Computed values

r2SCAN with independent particles and HSE06's gap, at long wavelengths predicts that InNbO4 (P2/c) (gap: HSE06, wavelength: 589, thickness: 500) has a long-wave refractive index by independent particles of 2.13 and a long-wave birefringence by independent particles of 0.084. r2SCAN with independent particles and HSE06's gap, at long wavelengths predicts that rhombohedral perovskite lanthanum aluminium oxide (gap: HSE06, wavelength: 589, thickness: 500) has a long-wave refractive index by independent particles of 2.02 and a long-wave birefringence by independent particles of 0.016. In the lab, LaAlO3 (R-3c) shows a refractive index of 2 (at 1240 nm, spectroscopic ellipsometry).